Calculated properties

Crystal, Symmetry, Theory, Average volume per atom [Å^3/atom], lab value
cubic GeTe, "Fm-3m, no. 225", r²SCAN+rVV10, 26.3, volume 26.81 Å³/atom (diffraction)